[r2SCAN] Co1 Ga2 Se4 [I-4]: maximum phonon frequency = 266 cm^-1, highest zone-center longitudinal optical phonon frequency = 266 cm^-1, mean vibrational frequency = 163 cm^-1, Debye temperature from the first moment of the phonon density of states = 313 K, widest phononic band gap = 18 cm^-1, vibrational energy at 0 K = 30.3 meV per atom
[rSCAN] MgScPtAu [F-43m]: calculated electronic band gap = 0.00 eV
[r2SCAN + spin-orbit coupling] Ag1 Cu2 S4 Ta1 [P-42m]: intrinsic σ/τ at 900 K = 3.8e-05 ×10¹⁸ per Ω m s
[HSE06] LaPdScS3 [P21/m]: calculated electronic band gap = 0.00 eV
[r2SCAN+rVV10] CoFeSe4 [P2/m] (remark: metallic, and in good metals electrons carry most of the heat): Pugh ratio (K/G) = 2.34, longitudinal speed of sound = 3.53 km s⁻¹, transverse sound velocity = 1.85 km s⁻¹, average sound velocity = 2.06 km s⁻¹, TD = 232 K, amorphous limit of the lattice thermal conductivity = 0.57 W/m·K
[r2SCAN] macedonite (PbTiO₃): shear modulus (VRH average) = 42.02 GPa, Young's modulus E in the Hill approximation = 105.1 GPa, elastic stiffness c11 = 238.1 GPa, elastic stiffness c12 = 103.8 GPa, elastic stiffness c13 = 71.98 GPa, elastic stiffness c33 = 41.63 GPa; vs lab value: Young's modulus = 81 GPa (298 K), C11 = 235 GPa (single crystal, Brillouin scattering), C12 = 101 GPa (Brillouin scattering), C13 = 70 GPa (tetragonal), C33 = 66 GPa (tetragonal)
[r2SCAN+U] Ni1 O7 P2 [P2₁], 300 K: median mean free path Λ of thermal energy carriers = 18 nm, median heat-carrier speed = 3.3 km s⁻¹, τ_median of heat-conducting phonons = 4.8 ps
[r2SCAN+rVV10] amorphous Zr91La9 oxide (remark: a learned potential made the glass; this method failed its lab check; its conductivities tend to be low): Allen-Feldman thermal conductivity at 100 K = 0.488 W/m·K, Allen-Feldman thermal conductivity at 150 K = 0.697 W/m·K, Allen-Feldman thermal conductivity at 200 K = 0.844 W/m·K, Allen-Feldman thermal conductivity at 250 K = 0.946 W/m·K, Allen-Feldman thermal conductivity at 400 K = 1.10 W/m·K, Allen-Feldman thermal conductivity at 500 K = 1.15 W/m·K
[HSE06] Te2 W1, Sb_Te center in a sheet, sublattice concentration 1/24 (remark: doubtful: it includes the strain energy of another functional's geometry): ΔE_sub = 1.45 eV
[r2SCAN+D4] Ca1 F2 S1 Sr1 [P4/mmm], 2/2 SL: volume = 17.8 Å3/atom
[r2SCAN] La2RuPt3Al4 [P-4m2]: R(450 nm) = 52 %, R(550 nm) = 55 %, R(633 nm) = 57 %, R(650 nm) = 57 %
[r2SCAN+rVV10 shifted to the HSE06 gap] Cs2 Cu2 S4 Ti1 [P4₂/mcm]: calculated excess of the optical onset over the energy gap = 0.48 eV, direct absorption edge (α = 10 μm⁻¹) = 3.37 eV, direct-transition absorption coefficient α(589 nm) = 0.00 per μm, ideal solar cell efficiency η (thickness L = 0.5 μm, direct absorption) = 3.6 %
[r2SCAN with HSE06 band edges] chalcopyrite CuInS₂, Sᵢ center: ZPL energy for electron capture by the +1 charge state = 0.86 eV, dFC (electron capture, initial charge state +1) = 0.46 eV, PL peak position for radiative electron capture by the +1 charge state = 0.40 eV, 300 K emission peak width (FWHM) for capture of a CBM electron by the +1 charge state = 0.37 eV
[r2SCAN] Cu1 Sc1 Zr4 [P4/mmm]: Vzz at the Sc nucleus = -0.28 ×10²¹ V/m², ηQ(Sc) = 0.00, absolute value of the nuclear quadrupole coupling constant of scandium = 1.51 MHz, Sc NQR frequency ν_NQR (highest line) = 0.324 MHz, Vzz at the Cu nucleus = -3.03 ×10²¹ V/m², ηQ(Cu) = 0.00
[r2SCAN shifted to the HSE06 gap] AgBi2S3Cl [P21/m]: calculated excess of the optical onset over the energy gap = 0.57 eV, direct absorption edge (α = 10 μm⁻¹) = 2.44 eV, direct-transition absorption coefficient α(589 nm) = 1.9 per μm, ideal solar cell efficiency η (thickness L = 0.5 μm, direct absorption) = 14.6 %
[r2SCAN] LuAl4 [Imma]: theoretical density = 5.23 g/cm3, formation energy with respect to competing phases = 34 meV per atom, energy of cohesion = 4.06 eV/atom, total density of states (TDOS) at EF = 0.26 per eV per atom